Simulation summary

r²SCAN+rVV10 shifted to the HSE06 gap gives LaHICl (P6<sub>3</sub>mc) a n<sub>∞</sub> of 2.09, a high-frequency dielectric constant of 4.35, an index of refraction n for 589 nm light of 2.15, an optical anisotropy Δn in the long-wavelength limit of 0.070, a birefringence (λ = 589 nm) of 0.082 and a ν<sub>d</sub> of 22.
r²SCAN+U+rVV10 shifted to the HSE06 gap gives RbMnICl<sub>6</sub> (Cm) a n<sub>∞</sub> of 2.36, a high-frequency dielectric constant of 5.55, an index of refraction n for 589 nm light of 2.72, an optical anisotropy Δn in the long-wavelength limit of 0.575, a birefringence (λ = 589 nm) of 0.306 and a direct absorption onset at α = 1 μm⁻¹ of 1.25 eV.
r²SCAN+rVV10 shifted to the HSE06 gap predicts that MgSn<sub>2</sub>Te<sub>3</sub> (Fddd) has a n<sub>∞</sub> of 4.75, a high-frequency dielectric constant of 22.6, an index of refraction n for 589 nm light of 4.72, an optical anisotropy Δn in the long-wavelength limit of 0.153, a birefringence (λ = 589 nm) of 1.119 and a direct absorption onset at α = 1 μm⁻¹ of 1.08 eV.
r²SCAN shifted to the HSE06 gap gives Sr<sub>5</sub>W<sub>3</sub>O<sub>14</sub> (Cc) a n<sub>∞</sub> of 2.04, a high-frequency dielectric constant of 4.17, an index of refraction n for 589 nm light of 2.10, an optical anisotropy Δn in the long-wavelength limit of 0.066, a birefringence (λ = 589 nm) of 0.075 and a ν<sub>d</sub> of 25.
r²SCAN shifted to the HSE06 gap predicts that InIrSe<sub>3</sub> (C2/m) has a n<sub>∞</sub> of 3.40, a high-frequency dielectric constant of 11.5, an index of refraction n for 589 nm light of 4.44, an optical anisotropy Δn in the long-wavelength limit of 0.267, a birefringence (λ = 589 nm) of 0.686 and a direct absorption onset at α = 1 μm⁻¹ of 1.66 eV.
r²SCAN+rVV10 shifted to the HSE06 gap gives KRuCl<sub>4</sub> (P-1) a n<sub>∞</sub> of 2.02, a high-frequency dielectric constant of 4.07, an index of refraction n for 589 nm light of 2.10, an optical anisotropy Δn in the long-wavelength limit of 0.186, a birefringence (λ = 589 nm) of 0.314 and a direct absorption onset at α = 1 μm⁻¹ of 1.89 eV.
r²SCAN+rVV10 shifted to the HSE06 gap gives CaAg<sub>2</sub>SnSe<sub>4</sub> (I222) a n<sub>∞</sub> of 2.72, a high-frequency dielectric constant of 7.38, an index of refraction n for 589 nm light of 3.17, an optical anisotropy Δn in the long-wavelength limit of 0.246, a birefringence (λ = 589 nm) of 0.665 and a direct absorption onset at α = 1 μm⁻¹ of 1.94 eV.
When Bi12SiO20 (I23) is measured, the refractive index is 2.53 (at 633 nm) and the electronic permittivity is 5.7 (long-wavelength limit of the refractive index squared). r²SCAN shifted to the HSE06 gap with spin–orbit coupling gives Bi<sub>12</sub>SiO<sub>20</sub> (I23) a n<sub>∞</sub> of 2.30, a high-frequency dielectric constant of 5.29, an index of refraction n for 589 nm light of 2.40, a ν<sub>d</sub> of 17, a direct absorption onset at α = 1 μm⁻¹ of 3.58 eV and a theoretical E<sub>onset</sub> − E<sub>g</sub> of 0.17 eV.